Computed values

r²SCAN gives SbAlB2P4 (P3m1) a volume per atom of 17 Å³ per atom.

PET-OMat-S (machine-learned potential) gives Hf3TiC2N2 (P4/mmm) a volume per atom of 12 Å³ per atom.

r2SCAN+rVV10 predicts that K2Na2ThSe4 (C2/m) has a volume per atom of 33 Å³ per atom.

PET-OMAD-S (machine-learned potential) predicts that InGa2AlN2P2 (Pm) has a volume per atom of 16 Å³ per atom.

r²SCAN predicts that FeGaGe (P4/nmm) has a volume per atom of 14 Å³ per atom.

PET-MAD-S 1.6 (machine-learned potential) gives TiPd2In (P63/mmc) a volume per atom of 17 Å³ per atom.

PET-MAD-S 1.6 (machine-learned potential) predicts that PdPtAg2 (F222) has a volume per atom of 16 Å³ per atom.

r²SCAN predicts that Li4TaO4 (I4/m) has a volume per atom of 11 Å³ per atom.

SevenNet-l3i5 (machine-learned potential) gives In6NP4As (P3m1) a volume per atom of 25 Å³ per atom.

HSE06 gives Pd2In3 (P-3m1) (-2% uniaxial strain along [11-20]) a volume per atom of 20 Å³ per atom.

r2SCAN+rVV10 gives RbBeScSe3 (Cmcm) a volume per atom of 25 Å³ per atom.

PET-MAD-S 1.6+D3(BJ) (machine-learned potential) gives MgZnO2 (R3m) (at 10 GPa) a volume per atom of 11 Å³ per atom.

SCAN gives Al2PSb (P3m1) (at 1 GPa) a volume per atom of 24 Å³ per atom.

r2SCAN+U+rVV10 predicts that CsFe2PdBr8 (P1) has a volume per atom of 32 Å³ per atom.

PET-OMat-S (machine-learned potential) gives CuCdHgGaSe4 (C2) a volume per atom of 26 Å³ per atom.

r2SCAN+U+rVV10 gives MgMn3I8 (R-3m) a volume per atom of 34 Å³ per atom.

r²SCAN predicts that Ta2NiB2 (Immm) has a volume per atom of 11 Å³ per atom.

r²SCAN gives Mg4Sc4ZnNi (Cmmm) a volume per atom of 21 Å³ per atom.

r²SCAN gives Zr2Ti2Ru3N7 (R3m) a volume per atom of 10 Å³ per atom.

r2SCAN+rVV10 gives CdZnBe2Te4 (P2_1) a volume per atom of 26 Å³ per atom.

r2SCANh gives CaAl2O4 (P21/c) a volume per atom of 12 Å³ per atom. Experimentally, CaAl2O4 (P21/c) has a volume of 12.73 Å³/atom (diffraction).

GGA-PBEsol predicts that HfV2C (Cmcm) has a volume per atom of 12 Å³ per atom.

r²SCAN gives Y3Ir2 (I4/mcm) a volume per atom of 23 Å³ per atom.

r²SCAN predicts that Zn4S2SeTe (P-4m2) has a volume per atom of 22 Å³ per atom.